PBEsol run on ScAu2 (space group I4/mmm) finished: frequency of the lowest Γ-point optical mode (negative values denote imaginary frequencies) = 98.28 cm^-1, α_V/3 (300 K) = 11.79 10⁻⁶/K, linear thermal expansion coefficient perpendicular to the c axis at 300 K = 11.51 10⁻⁶/K, CTE ∥ c at 300 K = 12.36 10⁻⁶/K, Grüneisen coefficient at a temperature of 300 K = 2.180, C_p at 300 K = 74.16 J/(mol K)
a learned potential, harmonic, on a structure that the potential relaxed and DFT didn't run on BaNi4Sb4 (space group Cmcm, no. 63), element: Ba finished: upper-to-lower edge frequency ratio of the lowest phonon band gap (machine-learning potential, 1 if no gap) = 1, zero-point energy from a machine-learned potential = 24.2 meV/atom, vibrational entropy at 298 K by a learned potential = 368.1 J/(mol K), barium phonon band centre from a machine-learned interatomic potential = 87 cm^-1
PBEsol run on PdAs2 (space group Pa-3) finished: frequency of the lowest Γ-point optical mode (negative values denote imaginary frequencies) = 90.66 cm^-1, α_V/3 (300 K) = 8.986 10⁻⁶/K, Grüneisen coefficient at a temperature of 300 K = 1.611, C_p at 300 K = 71.19 J/(mol K), S at 298.15 K = 92.55 J/(mol K)
PBEsol, quasi-harmonic to first order, at constant pressure run on LiPrBr2 (space group P6_3/mmc, no. 194) finished: isobaric heat capacity C_p at 300 K (PBEsol) = 102.0 J/(mol K)
PBEsol, harmonic run on Li2ZrN2 (lithium zirconium nitride) (space group P-3m1, no. 164) finished: PBEsol first phonon gap edge ratio (upper/lower, 1 if gapless) = 1, phonon zero-point energy (ZPE) with the PBEsol functional = 77.1 meV/atom, vibrational entropy at 298 K (PBEsol) = 70.5 J/(mol K)
a learned potential, harmonic, at constant volume, on a structure that the potential relaxed and DFT didn't run on SrTc2N2 (space group P-3m1, no. 164), element: Tc finished: harmonic heat capacity at 298 K by a learned potential = 99.5 J/(mol K)
PET-OMAD-S (machine-learned potential) run on zinc-blende InSb (space group F-43m) finished: α_V/3 (300 K) = 0.430 10⁻⁶/K, Grüneisen coefficient at a temperature of 300 K = 0.051, C_p at 300 K = 48.34 J/(mol K), S at 298.15 K = 87.62 J/(mol K) [observed: linear thermal expansion coefficient 4.9 10⁻⁶/K (293 to 333 K), Grüneisen parameter 0.8, heat capacity 49.5 J/(mol K) (298.15 K), standard entropy 86.2 J/(mol K) (298.15 K, evaluated compilation)]
a learned potential, harmonic, on a structure that the potential relaxed and DFT didn't run on MnAuSn (space group F-43m, no. 216), element: Mn finished: upper-to-lower edge frequency ratio of the lowest phonon band gap (machine-learning potential, 1 if no gap) = 1, zero-point energy from a machine-learned potential = 23.8 meV/atom, vibrational entropy at 298 K by a learned potential = 119.4 J/(mol K), manganese phonon band centre from a machine-learned interatomic potential = 155 cm^-1, rms displacement of Mn along one axis at 298 K from a machine-learned potential = 0.098 Å
PBEsol, harmonic, at constant volume run on Li3DySb2 (space group P-3m1, no. 164) finished: harmonic C_v(298 K) from PBEsol = 135.0 J/(mol K)
r2SCAN, harmonic run on CsCl-type strontium monosulfide (SrS) finished: high-to-low edge ratio of the lowest-lying vibrational band gap at the r2SCAN level (1 if no gap opens) = 1, highest frequency in the r²SCAN phonon dispersion = 272 cm^-1, lowest ω_opt(Γ) (r2SCAN, negative if imaginary) = 125 cm^-1, harmonic heat capacity C_V at 298 K (r2SCAN) = 47.8 J/(mol K), r2SCAN Sr-projected mean phonon frequency ⟨ω⟩ = 100 cm^-1, r2SCAN rms vibrational amplitude of Sr per Cartesian direction at 298 K = 0.140 Å [observed: SrS (Fm-3m): heat capacity 11.64 cal/(mol K) (293 K)]
PBEsol, harmonic run on CsPb2InO6 (space group C2/m, no. 12) finished: PBEsol first phonon gap edge ratio (upper/lower, 1 if gapless) = 1.38, phonon zero-point energy (ZPE) with the PBEsol functional = 51.1 meV/atom, vibrational entropy at 298 K (PBEsol) = 273 J/(mol K)
PET-OMAD-S (machine-learned potential) run on wurtzite AlP (space group P63mc) finished: frequency of the lowest Γ-point optical mode (negative values denote imaginary frequencies) = 91.82 cm^-1, α_V/3 (300 K) = 2.058 10⁻⁶/K, linear thermal expansion coefficient perpendicular to the c axis at 300 K = 3.681 10⁻⁶/K, CTE ∥ c at 300 K = -1.188 10⁻⁶/K, Grüneisen coefficient at a temperature of 300 K = 0.302, C_p at 300 K = 41.54 J/(mol K) [observed: AlP (F-43m): linear thermal expansion coefficient 4.5 10⁻⁶/K (300 K), heat capacity 10 cal/(mol K) (298 K); AlP (zinc blende, F-43m): linear thermal expansion coefficient 4.5 10⁻⁶/K]